{"compound": "lead cadmium bromide (PbCdBr4)", "space_group": "P212121, no. 19", "method": "a hybrid's calculation of manganese's light (HSE06 ΔSCF on r2SCAN+U's structure, scaled to measurement)", "emission energy E_em of Mn²⁺ [eV]": 2.24}